Within r2SCAN meta-GGA, Ag2HfF6 (C2/c) is found to have a r2SCAN band gap before spin-orbit correction of 2.63 eV.
CsK2CuO2 (I4/mmm) was studied in r2SCAN meta-GGA, where its r2SCAN band gap before spin-orbit correction equals 1.83 eV.
Sr2PN3 (Cmce) was studied in r2SCAN meta-GGA, where its r2SCAN band gap before spin-orbit correction equals 2.65 eV.
Within r2SCAN meta-GGA, FrGeCl3 (R3m) is found to have a r2SCAN band gap before spin-orbit correction of 2.19 eV.
Within r2SCAN meta-GGA, ThCdAsN (R-3m) is found to have a r2SCAN band gap before spin-orbit correction of 0.78 eV.
Experimentally, BaCu2SnS4 (P3121) has a band gap of 1.96 eV (powder). BaCu2SnS4 (P3121) was studied in r2SCAN meta-GGA, where its r2SCAN band gap before spin-orbit correction equals 0.76 eV.
Within r2SCAN meta-GGA, AgCdAlTe3 (Cm) is found to have a r2SCAN band gap before spin-orbit correction of 0.95 eV.
Na2YAcS4 (P2/m) was studied in r2SCAN meta-GGA, where its r2SCAN band gap before spin-orbit correction equals 2.82 eV.
Within r2SCAN meta-GGA, B3N3H6Cl6 (Pnma) is found to have a r2SCAN band gap before spin-orbit correction of 6.55 eV.
C12H10CdN2O4 (I4122) was studied in r2SCAN meta-GGA, where its r2SCAN band gap before spin-orbit correction equals 2.84 eV.
double perovskite Pb2MgTeO6 (R-3) was studied in r2SCAN meta-GGA, where its r2SCAN band gap before spin-orbit correction equals 3.24 eV.
Within r2SCAN meta-GGA, C12H19NO3 (P1) is found to have a r2SCAN band gap before spin-orbit correction of 4.57 eV.
LiVOsSi (F-43m) was studied in r2SCAN meta-GGA, where its r2SCAN band gap before spin-orbit correction equals 0.30 eV.
SnHPO4 (P21/c) was studied in r2SCAN meta-GGA, where its r2SCAN band gap before spin-orbit correction equals 3.76 eV.
Tl2NbO3F (I4mm) was studied in r2SCAN meta-GGA, where its r2SCAN band gap before spin-orbit correction equals 2.15 eV.
InNbF6 (Fm-3m) was studied in r2SCAN meta-GGA, where its r2SCAN band gap before spin-orbit correction equals 3.18 eV.
In the lab, La3WO6Cl3 (P63/m) shows an optical gap of 3.84 eV (powder, diffuse reflectance). La3WO6Cl3 (P63/m) was studied in r2SCAN meta-GGA, where its r2SCAN band gap before spin-orbit correction equals 3.60 eV.
Within r2SCAN meta-GGA, CsRb2PdF5 (P4/mbm) is found to have a r2SCAN band gap before spin-orbit correction of 2.79 eV.